First-principles data

Compound; Space group; Case; Theory; Remark; Result; measured
MoBr3; Pmmn; neutral Mo vacancy, 32-atom cell; DD-r2SCANH; doubtful; "theoretical widest gap near the Fermi level 1.210 eV; theoretical gap between filled and empty levels 1.210 eV"; -
Sr2NiSbO6; I4/m; -; r2SCAN+U; -; formation energy -2.21 eV per atom; -
orthorhombic InBa2SbSe5; Cmc21; -; DFT-HSE06; -; "theoretical least direct gap 2.03 eV; theoretical band gap with spin-orbit coupling 1.45 eV; theoretical least direct gap with spin-orbit coupling 1.97 eV"; band gap 1.92 eV (powder)
monoclinic TaRbO3; -; vanadium replacing tantalum, Wyckoff position 4i (0.26, 0, 0.7); r2SCAN with HSE06 band edges; further charges may be stable; "zero phonon line (hole capture at charge -1) 3.10 eV; relaxation energy (hole capture at charge -1) 0.95 eV; mean phonon energy (hole capture at charge -1) 85 meV; lower bound on the Huang Rhys factor (hole capture at charge -1) 11.1; classical barrier to nonradiative capture (hole capture at charge -1) 1.22 eV; emission peak if radiative (hole capture at charge -1) 2.15 eV"; -
rhombohedral TiZrF6; R-3m; (01-12) slab, outermost layer F, subsurface ZrTiF4, from the bulk band edges; DFT-HSE06; -; surface ionization energy 4.43 eV; -
tetragonal Pd5Mg4Ca; P4/mmm; -; DFT-r2SCAN; -; resistivity times mean free path along worst axis 16.9 ×10⁻¹⁶ Ω m²; -
PtSn(10-11) on top of TeO3(11-20); -; -; r2SCAN+rVV10 with HSE06 band edges; this method failed a lab check: a barrier's change between two metals on one substrate; "electron barrier -0.235 eV; hole barrier 3.38 eV"; -
monoclinic CaTeO4; P2/c; with the lattice vectors of CaWO4; G0W0+BSE; -; "binding energy of the lowest direct exciton 0.997 eV; refractive index at 589 nm with excitons 1.862"; -
orthorhombic Au2RbPSe4; I222; (100) slab, slab thickness = 12.8 Å; HISS; -; theoretical band gap 2.86 eV; -
orthorhombic Nb3Sc2Ge3; Amm2; -; DFT-r2SCAN; -; theoretical band gap 0.00 eV; -
olivine-type Mg2GeS4; -; -; DFT-r2SCAN; -; "shear modulus 32.1 GPa; Young's modulus 81.2 GPa; Poisson ratio 0.27; density 2.87 g/cm³; hydrostatic bulk modulus 57.3 GPa; universal anisotropy index 0.28"; -
amorphous Al32Ge7Te61 oxide; -; -; r2SCAN+rVV10; "a learned potential made the glass; this method failed its lab check; its conductivities tend to be low"; "Allen-Feldman thermal conductivity (100 K) 0.310 W/(m K); Allen-Feldman thermal conductivity (150 K) 0.402 W/(m K); Allen-Feldman thermal conductivity (200 K) 0.465 W/(m K); Allen-Feldman thermal conductivity (250 K) 0.510 W/(m K); Allen-Feldman thermal conductivity (400 K) 0.586 W/(m K); Allen-Feldman thermal conductivity (500 K) 0.611 W/(m K)"; -